Computed values

[r2SCAN meta-GGA] ordered Hf0.5Ti0.5CrN (Pm), applied [100]–[010] shear of +1.5%: magnetization M = 0.35 μB per atom
[r2SCAN+rVV10] BaPd2Bi2 (P21/m): bulk elastic modulus = 72 GPa
[r2SCAN+D4] SiO2 (P21/c), -1.5% (100) biaxial strain: theoretical smallest valence-to-conduction band gap at the same k-point = 6.312 eV [observed: unstrained SiO2 (P42/mnm): optical gap 8.75 eV (single crystal, 290 K, optical absorption threshold)]
[MVS] Cu3Ge (P63/mmc): DOS within ~0.2 eV of EF = 0.249 states/eV per atom
[r2SCAN meta-GGA] Ta2O5 (Cm): elastic tensor component C44 = 69.8 GPa, elastic tensor component C55 = 85.2 GPa, elastic tensor component C66 = 63.4 GPa, elastic tensor component C15 = -28.7 GPa, elastic tensor component C25 = 20.8 GPa, elastic tensor component C35 = -37.7 GPa
[r2SCAN+rVV10] Ba2Sr3LaTe6 (C2/m): cell volume per atom = 38.1 Å^3/atom
[r2SCAN meta-GGA] InGaAs2, H migration by the interstitial mechanism, ordered zinc-blende, charge +1: migration barrier along [0 1 0] = 0.65 eV
[r2SCAN meta-GGA] Y2MgIr3Ge4 (P-4m2): g(EF) = 0.44 per eV per atom
[r2SCAN meta-GGA] Sc5NiPd2 (Pbam): cell volume per atom = 19.1 Å^3/atom
[r2SCAN+rVV10] K2CuTe2 (C2/m): bare conduction-electron plasma energy Ep = 2.24 eV, lowest of the three principal unscreened plasma energies = 0.18 eV, lowest bulk plasmon energy = 1.83 eV, width Δ(ħω) of the transparency band above the plasmon = 1.38 eV, solar absorptance of an opaque sample = 64 %, T_lum (film thickness 10 nm) = 97 %
[r2SCAN+U] quadruple perovskite YCu3Fe4O12 (Im-3): quadrupole asymmetry parameter for iron = 0.00, Vzz(O) = 8.13 ×10²¹ V/m², quadrupole asymmetry parameter for oxygen = 0.97, magnitude of CQ(O) = 5.03 MHz, highest ν_NQR(O) = 1.34 MHz
[r2SCAN+rVV10] La8BiSb5 (I-4): saturation magnetization = 0.041 T, spin polarisation at the Fermi level = -4 %
[r2SCAN meta-GGA] Au5Sn4Sb (R-3m): optical reflectivity R at 450 nm = 83 %, optical reflectivity R at 550 nm = 82 %, optical reflectivity R at 633 nm = 82 %, optical reflectivity R at 650 nm = 82 %
[DFT (PBEsol)] ZnN6 (C2), +3% uniaxial strain along [100], other dimensions held: softest optical mode frequency at q = 0 (negative if unstable) = 56.17 cm⁻¹, average high-frequency dielectric constant = 3.006, directionally averaged long-wavelength refractive index = 1.734
[r2SCAN meta-GGA] Au12In3Al (P4/mmm): Drude plasma energy ħΩ_p = 7.43 eV, RMS Fermi velocity = 11.4 ×10⁵ m/s, ρ0λ product = 10.6 ×10⁻¹⁶ Ω m², ωp,min = 7.32 eV, ħω_p (max) = 7.49 eV, resistivity scaling figure of merit ρλ for the best axis = 10.3 ×10⁻¹⁶ Ω m²
[r2SCAN meta-GGA] KNaPdH4 (I-4m2): average electron effective mass = 0.66 m_e
[r2SCAN meta-GGA] TaW3Cu2 (Cmmm): first-shell Cu bond distance (max.) = 3.255 Å
[r2SCAN+U] Ra2Cu2AmNbO8 (P4/mmm): magnetization M = 0.00 μB per atom
[r2SCAN meta-GGA] SrPdSi (P-6m2): NN Pd–Si separation = 2.40 Å, NN Sr–Si separation = 3.36 Å
[r2SCAN meta-GGA] NaYbS2 (R-3m): E_f = -1.90 eV/atom
[r2SCAN meta-GGA] Cu2ScInO4 (P-3m1), at 300 K: a-axis lattice thermal conductivity = 20 W/(m K), lattice thermal conductivity along the b axis = 20 W/(m K), c-axis lattice thermal conductivity = 28 W/(m K)
[r2SCAN+U] Sr3Ni2CmO8 (Amm2): Fermi-level DOS including spin-orbit effects = 0.23 per eV per atom
[r2SCAN+rVV10] Fm-3m SrS(100) on F-43m NbRuSb(100): ideal work of separation = 1.40 J m-2, shortest nearest-neighbour distance across the interface = 2.64 Å, potential step due to the interface dipole = -1.89 eV
[DFT (PBEsol)] HfSnO4 (Cmmm): theoretical lowest direct bandgap = 2.30 eV, theoretical band gap including spin-orbit coupling = 2.30 eV
[r2SCAN+rVV10] KLiPbCl4 (P21/m): theoretical lowest direct bandgap = 4.40 eV, theoretical band gap including spin-orbit coupling = 3.70 eV
[r2SCAN meta-GGA] Zn3TeS2 (I212121): theoretical density = 5.300 g/cm³, average nearest-neighbour interatomic distance = 2.434 Å, a-axis lattice constant = 4.000 Å, b lattice parameter = 6.723 Å, c lattice constant = 18.07 Å, avg. 1NN shell distance (Zn site) = 2.476 Å
[HSE06 hybrid DFT] PdGeSeS2 (C2/m), (100) surface, ending in S over S and Pd, from the bulk band edges: surface EA = 4.44 eV
[r2SCAN meta-GGA] TaPd2Pt (I-4m2): Drude plasma energy ħΩ_p = 4.50 eV, RMS Fermi velocity = 6.07 ×10⁵ m/s, ρ0λ product = 15.4 ×10⁻¹⁶ Ω m², ωp,min = 4.44 eV, ħω_p (max) = 4.62 eV, resistivity scaling figure of merit ρλ for the best axis = 14.1 ×10⁻¹⁶ Ω m²
[r2SCAN meta-GGA] Ba2Au3SnGe4 (P-4m2): λ_dip (reflectance) = 740 nm, dip reflectivity R_dip = 52 %
[r2SCAN meta-GGA] KHf4CN4 (R-3m): optical reflectivity R at 450 nm = 21 %, optical reflectivity R at 550 nm = 25 %, optical reflectivity R at 633 nm = 28 %, optical reflectivity R at 650 nm = 29 %
[r2SCAN+U] LaNiO3 (Imma): theoretical VBM-to-CBM gap of the insulating spin channel = 2.57 eV
[r2SCAN meta-GGA] BaCuZn (C2/m): E_f = -0.10 eV/atom